DFT results

| crystal | space group | system | method | remark | result | measured |
|---|---|---|---|---|---|---|
| arsenopyrite-type FeAsTe | - | - | DFT (r2SCAN) | - | cell volume per atom 17.9 Å³/atom | - |
| NZP-type SrTi4(PO4)6 | - | mobile holes (h⁺) | r2SCAN + spin-orbit coupling | The holes are so heavy that they may hop rather than move in bands, which the calculation assumes | maximum power factor divided by relaxation time at room temperature 4.8 ×10¹⁰ W/(m K² s); maximum power factor divided by relaxation time at 600 K 4.2 ×10¹⁰ W/(m K² s); maximum power factor divided by relaxation time at 900 K 4.2 ×10¹⁰ W/(m K² s) | - |
| r-BN | #160 | strained +1.5% in shear between [1-100] and [11-20] | rVV10 | - | calculated band gap Eg 4.01 eV | unstrained BN (3-layer polytype, R3m): optical gap 5.95 eV (8 K, micro-photoluminescence) |
| orthorhombic Sc3GaTe6 | #36 | Co substituting for Sc, Wyckoff position 8b at (0.18, 0.4, 0.11), most favourable chemical potential limit for the defect | r2SCAN+rVV10 with HSE06 band edges | - | formation energy ΔEf with the Fermi level at the center of the bandgap 0.80 eV | - |
| Sr5Ge2Sb | I4/mcm | - | DFT (r2SCAN) | - | rigidity modulus 26.2 GPa; elastic modulus 62.8 GPa; ν 0.20; mass per unit volume 4.34 g/cc; bulk modulus B 34.2 GPa; universal anisotropic index 0.18 | - |
| tetragonal BaInGa3 | #107 | - | DFT (r2SCAN) | - | CIELAB lightness 81; colour parameter a* 1; CIELAB yellow-blue coordinate b* -3; chroma in the CIE L*a*b* colour space 3 | - |
| tetragonal Na6CeO5 | #107 | evaluated at temperature T = 300 K | DFT (r2SCAN) | - | κL along a in a single 100 nm grain 1.9 W/(m K); b-axis lattice thermal conductivity of a single 100 nm grain 1.9 W/(m K); lattice thermal conductivity κL of an individual 100 nm crystallite along the c axis 2.1 W/(m K) | - |
| HfZrZnIn | I4/mmm | - | hybrid DFT (HSE06) | - | density of states within about 0.2 eV of the Fermi energy 0.650 states/eV per atom | - |
| orthorhombic Ba3In5 | #63 | - | DFT (r2SCAN) | metallic, and in good metals electrons carry most of the heat | ratio of bulk to shear moduli (K/G) 1.48; vl 3.22 km/s; transverse sound velocity 1.92 km/s; average sound speed v_avg 2.12 km/s; Debye characteristic temperature 193 K; minimum phonon thermal conductivity 0.37 W/(m K) | - |
| tetragonal NbWGeSi3 | #99 | neutral W monovacancy, 24-atom cell, μi = μi(pure element) | AM05 | doubtful: it includes the strain energy of another functional's geometry | defect formation energy 3.87 eV | - |
| La2SeS | Pmmn | - | r2SCAN+rVV10 | - | average Bader charge of La 1.55 e; average Bader charge of Se -1.51 e; average Bader charge of S -1.60 e | - |
| monoclinic Na3Cu2AuO6 | #12 | temperature: 300 | r2SCAN+U | - | c-axis lattice thermal conductivity at room temperature from the Boltzmann transport equation with r2SCAN+U 5.15 W/(m K) | - |